Simulation summary

When a neutral O monovacancy (V_O) in Ti3ZnO (No. 63) (under oxygen-rich conditions) is calculated with r2SCAN, the formation energy is 6.3 eV. We ran HSE06 on InGaZnO4 (IGZO) (No. 160) (external pressure of 16 GPa) and found that its calculated direct gap E_g,dir is 3.333 eV. Measurements on InGaZnO4 (R-3m) at ambient pressure find a band gap of 3.27 eV (powder, optical gap). When Y6MnAl2 (No. 189) is calculated with r2SCAN, the site-projected magnetic moment of Mn is 4.00 Bohr magnetons and the site-projected magnetic moment of Al is 0.08 Bohr magnetons. We ran r²SCAN+rVV10 on a fcc nickel(111)/orthorhombic copper germanium telluride (101) junction and found that its work per unit area to separate the interface into two free surfaces is 2.07 J m-2, its shortest film–substrate distance is 2.30 Å and its ΔΦ (Ni relative to Cu2GeTe3) is 0.425 eV.